[r2SCAN meta-GGA] D022 VAl3 (space group I4/mmm) (remark: doubtful): average DOS within approximately ±0.2 eV of the Fermi level = 0.159 states/eV per atom
[r2SCAN, of the electrons alone, at long wavelengths] Zn7BeSi4O16 (space group P2): optical index n = 1.789, optical birefringence = 0.021
[Boltzmann equation in PET-MAD (on a structure that the potential relaxed and DFT didn't)] ilmenite-type CaSnO3, temperature: 300: phonon mean free path at 50% cumulative lattice thermal conductivity at 300 K (BTE, machine-learning potential) = 62.7 nm
[r2SCAN meta-GGA] InPd intermetallic (space group P-6m2): softest optical mode frequency at q = 0 (negative if unstable) = 118.0 cm⁻¹
[DFT (PBEsol)] PtAl4 intermetallic (space group I4/mmm): softest optical mode frequency at q = 0 (negative if unstable) = 72.95 cm⁻¹, phonon resistivity ρph perpendicular to c at T = 300 K = 6.611 μΩ cm, c-axis resistivity due to electron-phonon scattering at 300 K = 13.48 μΩ cm, electron-phonon interaction constant lambda = 0.448, electronic mean free path at T = 300 K = 13.08 nm
[r2SCAN0] BeHB2O4(OH) (space group P1): cell volume per atom = 8.9 Å³ per atom
[DFT (PBEsol)] potassium rhodium oxide (KRhO2) (space group R-3m) (remark: doubtful): hole effective mass (harmonic mean over directions) = 8.788 mₑ
[DFT-LDA] calcium hydride (CaH2) (space group Fm-3m): cell volume per atom = 12.4 Å³ per atom [measured: CaH2 (Pnma): volume 12.25 Å³/atom (150 K, diffraction)]